First-principles data

intermetallic MgZrCo₂ (space group Fm3̄m), (110) plane strained biaxially by +1.5% by optB88-vdW => density of states within about 0.2 eV of the Fermi level 0.450 states/eV per atom, mean Fermi velocity 3.243 10⁵ m/s
vertical Mo₀.₇₅W₀.₂₅Se₂/WSTe heterostructure of monolayers by r2SCAN+rVV10 with HSE06 band edges => electron barrier from the lower sheet into the upper -0.697 eV
intermetallic MnCo₂Pt₉ (space group P4/mmm) by r²SCAN => states at Fermi level with spin-orbit coupling 0.81 per eV per atom, cohesive energy with spin-orbit coupling 5.14 eV/atom
Cs2PdC2 (space group P-3m1), electrons by r2SCAN with spin–orbit coupling => Seebeck coefficient at 600 K (doping 1e+18 per cm³) -661 μV/K, Seebeck coefficient at 600 K (doping 1e+19 per cm³) -464 μV/K, Seebeck coefficient at 600 K (doping 1e+20 per cm³) -278 μV/K, Seebeck coefficient at 600 K (doping 1e+21 per cm³) -114 μV/K
yttrium molybdenum oxide Y₂Mo₄O₁₅ (space group P2₁/c), N_O, reduced coordinates (0.26, 0.64, 0.38), position 4e by r2SCAN with HSE06 band edges (remark: further charges may be stable) => unpaired electrons (charge +2) 1, unpaired electrons (charge 0) 1, unpaired electrons (charge -1) 0.00
HfRuCuSi2 (space group I-4m2), +2.25% biaxial strain in the (001) plane, other dimensions held by PBEsol (remark: without LO-TO splitting) => highest zone-center phonon 502 cm-1
InGaP2 (space group P3m1), -2.25% uniaxial strain along [1-100], other dimensions held by rSCAN => computed smallest direct gap 1.068 eV [observed: unstrained InGaP2 (alloy, F-43m): band gap = 1.9 eV (295 K)]
wurtzite AlN (space group P63mc), Mg on Al's site next to Zr on Al's site by r²SCAN => lowest energy found relative to the nearest pair (charge 0, 4.37 Å apart) 0.19 eV
magnesium platinum gallium silicide Mg₃PtGa₃Si₂ (space group P6̄2m) by r²SCAN => absorption of a small sphere in water (400 to 700 nm) 8.5 μm²/μm³, absorption of a small sphere in water (700 to 1350 nm) 3.3 μm²/μm³
intermetallic Ba₂Pd₄AuSn₃ (space group P4̄m2) by r²SCAN => plasma frequency 4.23 eV, rms Fermi velocity 5.60 ×10⁵ m/s, resistivity times mean free path 16.1 ×10⁻¹⁶ Ω m², lowest plasma frequency 2.71 eV, highest plasma frequency 4.82 eV, resistivity times mean free path along best axis 12.5 ×10⁻¹⁶ Ω m²
intermetallic Ba₂AgIn₃ (space group Cm) by r²SCAN => electrons per atom (filled shells, In 5p) 2.6, band centre from the Fermi level (filled shells, In 5p) -1.90 eV
intermetallic Sr₂Ag₉Zn₆ (space group P6/mmm) by r²SCAN => mean Bader basin volume (Sr) 20.1 Å³, mean Bader basin volume (Ag) 23.4 Å³, mean Bader basin volume (Zn) 17.5 Å³
Fe2AlB2 (space group Cmmm), +2.4% uniaxial strain along [100] by r²SCAN => lattice constant a 2.961 Å, lattice constant b 10.88 Å, lattice constant c 2.848 Å, density 5.803 g/cm³, mean distance to the nearest neighbour 2.008 Å, shortest distance from B to its first shell of neighbours 1.759 Å [observed: Fe2AlB2 (Cmmm): a = 2.923, b = 11.046, c = 2.875 Å (diffraction, on the paper's own axes)]
intermetallic WPd₂Au (space group P4/mmm) by r²SCAN => nearest neighbours (W–Pd) 2.74 Å, nearest neighbours (Au–Au) 2.78 Å
CaLa2Rh4Sb3 (space group P-4m2) by r²SCAN => magnetisation 0.027 T, spin polarisation at Fermi level 24 %
RuPO₄ (space group Cmcm) by r²SCAN => formation energy -1.73 eV/atom